DFT results

Formula  Symmetry  System  Method  Remark  Result  expt.
C6H4N2O  P21/c  at 2 GPa  HSE06+D3  -  mean atomic volume 9.4 Å³ per atom  C6H4N2O (P21/c) at ambient pressure: volume 10.66 Å³/atom (295 K, diffraction)
Zr6CoAl2  P-62m  compare: mixture  LDA against the same mixture relaxed again  -  formation energy with respect to competing phases (LDA) -10 meV atom⁻¹  -
C22H8F8  P-1  F-site vacancy, Wyckoff 2i, at 0.49 0.99 0.35 in direct coordinates  r²SCAN+rVV10 with HSE06 band edges  -  acceptor ionization energy (0/1-) 1.61 eV; charge-state transition level (0/1-) under the CBM 1.82 eV  -
BaPt2Cu  R3m  -  r²SCAN  -  imaginary dielectric function ε_2 (interband only) at 0.5 eV 33; imaginary dielectric function ε_2 (interband only) at 0.75 eV 15; imaginary dielectric function ε_2 (interband only) at 1 eV 14; imaginary dielectric function ε_2 (interband only) at 1.25 eV 12; imaginary dielectric function ε_2 (interband only) at 1.5 eV 13; imaginary dielectric function ε_2 (interband only) at 2 eV 12  -
LiSmCu2P2  P-3m1  -  HSE  -  σ/τ (undoped, 300 K) 59 ×10¹⁸ per Ω m s; σ/τ (undoped, 600 K) 61 ×10¹⁸ per Ω m s; σ/τ (undoped, 900 K) 65 ×10¹⁸ per Ω m s  -
ZrNi4Si2  P42/mnm  -  r²SCAN  -  real relative permittivity (n² − k²) at 633 nm -6.7; optical dielectric constant (imaginary part, 633 nm) 16  -
Os2VAl  Fm-3m  (331) surface  r²SCAN  -  electron work function 4.72 eV  -
ordered KI0.5Br0.5  R-3m  -  r²SCAN+rVV10  -  mean atoms-in-molecules (AIM) basin volume for K 22.5 Å3; mean atoms-in-molecules (AIM) basin volume for I 60.5 Å3; mean atoms-in-molecules (AIM) basin volume for Br 49.6 Å3  -
La4PdPTe2  P2/m  -  r²SCAN+rVV10  -  color coordinate L* 63; CIE a* -6; color parameter b* 3; CIELAB chroma C* 7  -
ErAgSn  P63mc  -  r²SCAN+SOC  The undoped crystal's own electrons and holes change the coefficient by 10 μV/K or more up to 10²⁰ per cm³ at 300 K, up to 10²⁰ at 600 K and up to 10²¹ at 900 K, and the second set's often at heavier doping and lower temperature too. Those values, of which some even have their sign reversed, hang on the overlap, and on giving electrons and holes the same relaxation time. r2SCAN can close a real gap. In the DFT code and without spin-orbit coupling, HSE06 gives these bands no gap  intrinsic carrier concentration at room temperature 4.4e+20 cm⁻³; intrinsic carrier concentration at 600 K 4.7e+20 cm⁻³; intrinsic carrier concentration at 900 K 5.2e+20 cm⁻³  -
PbHfO3  R-3  -  HSE  -  mean atomic volume 19.5 Å³ per atom  PbHfO3 (Pbam): volume 14.10 Å³/atom (100 K, diffraction)
SrYAgSe3  Cmcm  (001) face, outermost layer a half layer of SrAgSe, subsurface Se  r²SCAN+rVV10  -  energy of occupied surface states above the valence band maximum 0.24 eV; directionally averaged tensile surface stress 0.0 N/m  -
MgSn4Se5  I4/m  -  LAK  doubtful  m_e* 0.33 m0  -
RuB2/CdS (10-10) interface  -  -  r²SCAN  -  interface energy 1.74 J m⁻²  -
α-P3N5  C2/c  negative charge carriers (e⁻)  HSE06+SOC  -  thermopower S with 1e+18 carriers/cm³ at room temperature -610 μV/K; thermopower S with 1e+19 carriers/cm³ at room temperature -412 μV/K; thermopower S with 1e+20 carriers/cm³ at room temperature -221 μV/K  -
CsNO3-II  -  -  r²SCANh  -  theoretical band gap 5.11 eV  -
Ag4Se  P21  -  r²SCAN+rVV10  -  mean atomic volume 18.7 Å³ per atom  -
MgPo  F-43m  -  r²SCAN+rVV10  -  E above hull 0.0 meV atom⁻¹; cohesive energy (E_coh) 2.86 eV per atom; theoretical density 5.33 g/cm3; formation energy with SOC -0.624 eV per atom  MgPo (NiAs type, P63/mmc): density 6.7 g/cm³ (calculated from lattice parameters)
SrCuSbOSe2  P21/m  holes  r²SCAN+SOC  The undoped crystal's own electrons and holes change the coefficient by 10 μV/K or more up to 10¹⁸ per cm³ at 900 K, and the second set's often at heavier doping and lower temperature too. Those values hang on the gap, and on giving electrons and holes the same relaxation time. r2SCAN usually makes a gap too narrow. HSE06 gives these bands a gap of 1.78 eV  thermopower S with 1e+18 carriers/cm³ at 900 K 451 μV/K; thermopower S with 1e+19 carriers/cm³ at 900 K 596 μV/K; thermopower S with 1e+20 carriers/cm³ at 900 K 403 μV/K  -
KSi2N3  Cmc21  -  r²SCAN  -  rms atomic displacement of potassium per Cartesian direction at 298 K 0.073 angstrom; rms atomic displacement of silicon per Cartesian direction at 298 K 0.050 angstrom; rms atomic displacement of nitrogen per Cartesian direction at 298 K 0.062 angstrom  -
bixbyite In2O3  Ia-3  substitutional Zr impurity at the In site complexed with an O-site vacancy  r²SCAN  -  E_b (Zr_In^1+ + V_O^2+ → (Zr_In–V_O)^3+, positive if bound) -1.01 eV; E_b (Zr_In^1+ + V_O^1+ → (Zr_In–V_O)^2+, positive if bound) -0.80 eV  -
CdCN2  R-3m  +1.5% biaxial strain parallel to (11-20)  r²SCAN  -  frequency of the lowest Γ-point optical mode (negative values denote imaginary frequencies) 172.8 cm⁻¹; average lattice thermal conductivity at room temperature 6.391 W/(m K); lattice thermal conductivity perpendicular to the c axis at room temperature 5.104 W/(m K); c-axis phonon thermal conductivity κ_ph at room temperature 8.964 W/(m K); average κ_L at room temperature (isotopically pure) 6.441 W/(m K)  -
GdOsB2  Pnma  -  r²SCAN  -  shear modulus 131 GPa; modulus of elasticity 324 GPa; Poisson's coefficient ν 0.24; theoretical density 12.1 g/cm3; B 209 GPa; elastic anisotropy index Aᵁ 0.14  -
Ca2PtRhO6  C2/m  (001) face, outermost layer CaO, subsurface O, from the bulk band edges  HSE  -  surface electron affinity (EA) 2.86 eV  -